Q: What does r²SCAN+rVV10 give for rhombohedral Bi$_3$InS$_6$ in R3m (at 300 K)?
A: The frequency below which heat is carried in 100 nm grains (50%) is 37 cm-1 and the frequency below which heat is carried in 100 nm grains (90%) is 163 cm-1.

Task: estimate the HSE06 + SOC result for electrons as charge carriers in monoclinic Mg$_3$Hf$_2$TiN$_6$ in C2/m.
Answer: Seebeck coefficient at 300 K (doping 1e+18 per cm³) -488 μV/K, Seebeck coefficient at 300 K (doping 1e+19 per cm³) -297 μV/K, Seebeck coefficient at 300 K (doping 1e+20 per cm³) -136 μV/K and Seebeck coefficient at 300 K (doping 1e+21 per cm³) -38 μV/K

Task: estimate the r2SCAN result for Pd6Bi2P in Fm-3m.
Answer: elastic constant (C11) 169 GPa, elastic constant (C12) 117 GPa and elastic constant (C44) 15.3 GPa

Task: estimate the r2SCAN result for Sr6RhGa2 in P-62m.
Answer: field gradient Vzz (Rh) 3.98 ×10²¹ V/m², field gradient's asymmetry (Rh) 0.00, field gradient Vzz (Ga) 8.89 ×10²¹ V/m², field gradient's asymmetry (Ga) 0.00, quadrupole coupling size (Ga) 36.8 MHz and highest NQR line (Ga) 18.4 MHz

Q: What does r2SCAN give for tetragonal BaCu$_2$Ge$_2$ in I4/mmm?
A: The reflectance (450 nm) is 50 %, the reflectance (550 nm) is 50 %, the reflectance (633 nm) is 47 % and the reflectance (650 nm) is 47 %.

Task: estimate the r2SCAN result for trigonal SrMg$_2$H$_6$ in P-31m (remark: doubtful).
Answer: hole mass (harmonic mean over directions) 0.963 m_e

Task: estimate the r²SCAN+rVV10 and r²SCAN result for Ba4O3 in P-43m.
Answer: largest longitudinal e 0.11 C/m², largest longitudinal d 4.1 pC/N, largest shear d 7.1 pC/N, size of hydrostatic d 0.0 pC/N, largest longitudinal g 21.4 mV m/N and largest thickness coupling k2 0.1 %

Task: estimate the r2SCAN result for monoclinic Ag$_3$TaI$_2$F$_6$ in C2/m.
Answer: energy above hull 2 meV/atom, cohesive energy 4.11 eV/atom, density 5.70 g/cm³ and formation energy with spin-orbit coupling -2.071 eV/atom

Task: estimate the r²SCAN + SOC result for rock-salt ScN in Fm-3m.
Answer: valence split off energy 0.030 eV, valence spin splitting 0.00 meV, valence spin splitting coefficient α 0.00 eV Å, conduction spin splitting 0.00 meV and conduction spin splitting coefficient α 0.00 eV Å

Task: estimate the r2SCAN result for tetragonal TiCu$_5$Sn$_2$ in P4/mmm.
Answer: shear modulus 40.9 GPa, Young's modulus 111 GPa, Poisson ratio 0.36, density 8.56 g/cm³, hydrostatic bulk modulus 129 GPa and universal anisotropy index 1.5

Q: What does r2SCAN give for Mg3Ni2Cu in Cmmm?
A: The absorption of a small sphere in water (400 to 700 nm) is 17 μm²/μm³ and the absorption of a small sphere in water (700 to 1350 nm) is 5.1 μm²/μm³.

Task: estimate the PBEsol result for orthorhombic VNb$_2$Cr$_2$N$_5$ in Imm2.
Answer: net moment 0.5 μB/atom

Q: What does r2SCAN give for tetragonal RhPaTiO$_6$ in P4$_2$nm?
A: The energy above hull is 57 meV/atom, the cohesive energy is 6.52 eV/atom, the density is 7.30 g/cm³ and the formation energy with spin-orbit coupling is -2.812 eV/atom.

Q: What does r2SCAN give for orthorhombic SrY$_5$In$_6$ in Immm?
A: The mean Bader charge (Sr) is 1.22 e, the mean Bader charge (Y) is 1.43 e and the mean Bader charge (In) is -1.39 e.

Task: estimate the r2SCAN result for beta-WB (+0.5% uniaxial strain along [001]).
Answer: volume 10 Å³/atom
Measurements on unstrained WB (I41/amd) find a volume of 10.27 Å³/atom (diffraction).

Q: What does r²SCAN with HSE06 band edges give for F on O's site in Ag2CO3 in P21/m (site 4f at 0.29 0.63 0.41, in equilibrium with the phases into which the crystal would decompose) (remark: further charges may be stable)?
A: The formation energy with Fermi level at valence band top (charge -1) is 4.09 eV.